Calculations on Mn$_{2}$PdS$_{4}$ (manganese palladium sulfide) (space group Fd$\bar{3}$m) with DFT-r2SCAN yield an energy above hull of 48 meV/atom, a cohesive energy of 3.94 eV/atom, a states at Fermi level of 0.32 per eV per atom, an unenhanced Sommerfeld coefficient of 5.32 mJ/(mol K²) and a density of 4.60 g/cm³.
With DFT-r2SCAN, we obtain for AgCu$_{2}$GaS$_{4}$ (silver copper gallium sulfide) (space group I$\bar{4}$2m) an energy above hull of 42 meV/atom, a cohesive energy of 3.59 eV/atom, a states at Fermi level of 0.78 per eV per atom, an unenhanced Sommerfeld coefficient of 14.72 mJ/(mol K²) and a density of 4.67 g/cm³.
Calculations on SrPd$_{2}$Zn intermetallic (space group R$\bar{3}$m) with DFT-r2SCAN yield an energy above hull of 51 meV/atom, a cohesive energy of 3.48 eV/atom, a states at Fermi level of 0.31 per eV per atom, an unenhanced Sommerfeld coefficient of 2.92 mJ/(mol K²) and a density of 7.00 g/cm³.
Calculations on Zr$_{2}$NbB$_{6}$ (zirconium niobium boride) (space group P6/mmm) with PBEsol+DMFT yield an electronic heat capacity coefficient γ of 4.545 mJ/(mol K²).
Calculations on TiRe$_{2}$S$_{4}$Se$_{2}$ (space group P3m1) (at 2 gigapascals) with PBEsol+DMFT yield an electronic heat capacity coefficient γ of 15.381 mJ/(mol K²).
With DFT-r2SCAN, we obtain for Ba$_{2}$Pd$_{3}$ZnGe$_{4}$ (barium palladium zinc germanide) (space group P$\bar{4}$m2) an energy above hull of 61 meV/atom, a cohesive energy of 3.94 eV/atom, a states at Fermi level of 0.49 per eV per atom, an unenhanced Sommerfeld coefficient of 11.6 mJ/(mol K²) and a density of 7.45 g/cm³.
With DFT-r2SCAN, we obtain for HfTi$_{2}$Mo intermetallic (space group P4/mmm) an energy above hull of 71 meV/atom, a cohesive energy of 5.34 eV/atom, a states at Fermi level of 1.53 per eV per atom, an unenhanced Sommerfeld coefficient of 14.40 mJ/(mol K²), a density of 8.64 g/cm³ and a formation energy with spin-orbit coupling of -0.006 eV/atom.
Calculations on CoAl7 (space group P2/m) with PBEsol+DMFT yield an electronic heat capacity coefficient γ of 10.728 mJ/(mol K²).
Calculations on Mg$_{2}$In$_{3}$Bi intermetallic (space group P$\bar{1}$) with DFT-r2SCAN yield an energy above hull of 60 meV/atom, a cohesive energy of 2.25 eV/atom, a states at Fermi level of 0.35 per eV per atom, an unenhanced Sommerfeld coefficient of 4.98 mJ/(mol K²), a density of 6.39 g/cm³ and a formation energy with spin-orbit coupling of -0.098 eV/atom.
Calculations on YScAu intermetallic (space group P$\bar{6}$2m) with DFT-r2SCAN yield an energy above hull of 23 meV/atom, a cohesive energy of 4.57 eV/atom, a states at Fermi level of 0.54 per eV per atom, an unenhanced Sommerfeld coefficient of 3.84 mJ/(mol K²), a density of 7.67 g/cm³ and a formation energy with spin-orbit coupling of -0.750 eV/atom.
With DFT-r2SCAN, we obtain for Li$_{4}$Yb(BO$_{3}$)$_{2}$ (space group Pnnm) an energy above hull of 19 meV/atom, a cohesive energy of 5.50 eV/atom, a states at Fermi level of 0.12 per eV per atom, an unenhanced Sommerfeld coefficient of 3.6 mJ/(mol K²), a density of 4.06 g/cm³ and a formation energy with spin-orbit coupling of -2.588 eV/atom.
With DFT-r2SCAN, we obtain for CaNi$_{4}$Sn$_{12}$ intermetallic (space group Im$\bar{3}$) an energy above hull of 51 meV/atom, a cohesive energy of 3.66 eV/atom, a states at Fermi level of 0.43 per eV per atom, an unenhanced Sommerfeld coefficient of 17.2 mJ/(mol K²), a density of 7.29 g/cm³ and a formation energy with spin-orbit coupling of -0.144 eV/atom.
Calculations on Co2Cu2Al3 (space group I4mm) with PBEsol+DMFT yield an electronic heat capacity coefficient γ of 14.784 mJ/(mol K²).
With DFT-r2SCAN, we obtain for Sc$_{5}$RuAu$_{4}$ intermetallic (space group P4/mmm) an energy above hull of 9 meV/atom, a cohesive energy of 4.84 eV/atom, a states at Fermi level of 0.59 per eV per atom, an unenhanced Sommerfeld coefficient of 13.9 mJ/(mol K²), a density of 9.88 g/cm³ and a formation energy with spin-orbit coupling of -0.854 eV/atom.
With DFT-PBEsol, we obtain for Mg2NiAg (space group Fm-3m) a lowest optical phonon at the zone centre (negative if imaginary) of 103.8 cm⁻¹, a mean linear thermal expansion coefficient at 300 K of 18.46 10⁻⁶/K, a mean Grüneisen parameter at 300 K of 1.861, a heat capacity at constant pressure at 300 K of 97.16 J/(mol K) and an entropy at 298.15 K of 136.20 J/(mol K).
Calculations on ZnScInF$_{6}$ (zinc scandium indium fluoride) (space group P312) with DFT-r2SCAN yield an isochoric heat capacity (50 K) of 63.0 J/(mol K), an isochoric heat capacity (100 K) of 113.4 J/(mol K), an isochoric heat capacity (200 K) of 171.9 J/(mol K), an isochoric heat capacity (298 K) of 196.2 J/(mol K), an isochoric heat capacity (600 K) of 216.9 J/(mol K) and an isochoric heat capacity (1000 K) of 221.4 J/(mol K).
Calculations on Ni$_{10}$ZnP$_{3}$ (nickel zinc phosphide) (space group P$\bar{3}$m1) with DFT-r2SCAN yield an energy above hull of 0.0 meV/atom, a cohesive energy of 4.58 eV/atom, a states at Fermi level of 0.46 per eV per atom, an unenhanced Sommerfeld coefficient of 15.1 mJ/(mol K²) and a density of 8.06 g/cm³.
With DFT-r2SCAN, we obtain for SrAg2TiS4 (space group I222) a vibrational entropy (50 K) of 56.8 J/(mol K), a vibrational entropy (100 K) of 129.6 J/(mol K), a vibrational entropy (200 K) of 234.4 J/(mol K), a vibrational entropy (298 K) of 305.6 J/(mol K), a vibrational entropy (600 K) of 439.2 J/(mol K) and a vibrational entropy (1000 K) of 539.2 J/(mol K).
With DFT-r2SCAN, we obtain for Pd$_{5}$Pt$_{7}$ intermetallic (space group C2/m) an energy above hull of 34 meV/atom, a cohesive energy of 5.03 eV/atom, a states at Fermi level of 1.38 per eV per atom, an unenhanced Sommerfeld coefficient of 39.1 mJ/(mol K²), a density of 17.3 g/cm³ and a formation energy with spin-orbit coupling of -0.009 eV/atom.
With PBEsol+DMFT, we obtain for Mn$_{3}$As (manganese arsenide) (space group Pm$\bar{3}$n) an electronic heat capacity coefficient γ of 50.48 mJ/(mol K²).
With DFT-r2SCAN, we obtain for Ti2NiCu (space group P4/mmm) an energy above hull of 76 meV/atom, a cohesive energy of 4.67 eV/atom, a states at Fermi level of 1.01 per eV per atom, an unenhanced Sommerfeld coefficient of 9.52 mJ/(mol K²) and a density of 6.53 g/cm³.
With self-consistent phonons (a learned potential corrected by r²SCAN, on DFT's structure as the potential relaxed it when warm), we obtain for Hf5Al3N (space group P63/mcm) (temperature: 300) a vibrational entropy at 300 K by SCPH in a potential corrected to r2SCAN of 278.1 J/(mol K) and an anharmonicity σ, without zero-point motion, at 300 K by SCPH in a potential corrected to r2SCAN of 0.17.
With PBEsol+DMFT, we obtain for Ni$_{2}$Cu$_{3}$Pt$_{3}$Al$_{2}$ intermetallic (space group Pm) an electronic heat capacity coefficient γ of 27.22 mJ/(mol K²).
Calculations on Mg$_{2}$Zn$_{2}$Al$_{3}$ intermetallic (space group C2/m) with DFT-r2SCAN yield an energy above hull of 65 meV/atom, a cohesive energy of 2.46 eV/atom, a states at Fermi level of 0.33 per eV per atom, an unenhanced Sommerfeld coefficient of 5.39 mJ/(mol K²) and a density of 3.49 g/cm³.
With DFT-r2SCAN, we obtain for GdNi5 (space group P6/mmm) an energy above hull of 0.0 meV/atom, a cohesive energy of 4.82 eV/atom, a states at Fermi level of 0.71 per eV per atom, an unenhanced Sommerfeld coefficient of 10.02 mJ/(mol K²) and a density of 9.34 g/cm³. In experiments on it, the density is 9.07 g/cm³ (CaCu5 type, X-ray density from lattice constants).
Calculations on AgCuSbS$_{4}$ (space group Imma) with DFT-r2SCAN yield an energy above hull of 78 meV/atom, a cohesive energy of 3.18 eV/atom, a states at Fermi level of 0.11 per eV per atom, an unenhanced Sommerfeld coefficient of 1.75 mJ/(mol K²), a density of 4.82 g/cm³ and a formation energy with spin-orbit coupling of -0.154 eV/atom.
Calculations on La2Pt3Al9 (space group C2/c) with DFT-r2SCAN yield an energy above hull of 37 meV/atom, a cohesive energy of 4.97 eV/atom, a states at Fermi level of 0.34 per eV per atom, an unenhanced Sommerfeld coefficient of 11.2 mJ/(mol K²), a density of 7.39 g/cm³ and a formation energy with spin-orbit coupling of -0.879 eV/atom.
Calculations on Co$_{3}$Be$_{2}$Si (cobalt beryllium silicide) (space group P$\bar{3}$m1) with DFT-r2SCAN yield an energy above hull of 0.0 meV/atom, a cohesive energy of 4.84 eV/atom, a states at Fermi level of 0.24 per eV per atom, an unenhanced Sommerfeld coefficient of 3.36 mJ/(mol K²) and a density of 6.80 g/cm³.
Calculations on BaPd2P4 (space group I4/mmm) (element: Ba) with a learned potential, harmonic, at constant volume, without any electrons' part, on a structure that the potential relaxed and DFT didn't yield a harmonic heat capacity at 298 K by a learned potential of 155.4 J/(mol K).
Calculations on Mn$_{6}$CoNi intermetallic (space group P4/mmm) with DFT-r2SCAN yield an energy above hull of 66 meV/atom, a cohesive energy of 3.69 eV/atom, a states at Fermi level of 0.37 per eV per atom, an unenhanced Sommerfeld coefficient of 6.96 mJ/(mol K²) and a density of 7.30 g/cm³.
With DFT-r2SCAN, we obtain for YbPd intermetallic (space group Pnma) an energy above hull of 0.0 meV/atom, a cohesive energy of 3.90 eV/atom, a states at Fermi level of 2.11 per eV per atom, an unenhanced Sommerfeld coefficient of 9.92 mJ/(mol K²), a density of 10.52 g/cm³ and a formation energy with spin-orbit coupling of -0.867 eV/atom. Experimentally, YbPd (CsCl-type, Pm-3m) has a Sommerfeld coefficient of 220 mJ/(mol K²) (polycrystal, residual C/T as T approaches 0 K, in magnetically ordered state, approximate, specific heat). Experimentally, YbPd (Pm-3m) has a formation enthalpy of -132 kJ/mol (Knudsen effusion mass loss and mass spectrometry).
Calculations on TiSb$_{3}$P (space group Pm) (+2% strain applied along the [010] axis) with PBEsol+DMFT yield an electronic heat capacity coefficient γ of 10.135 mJ/(mol K²).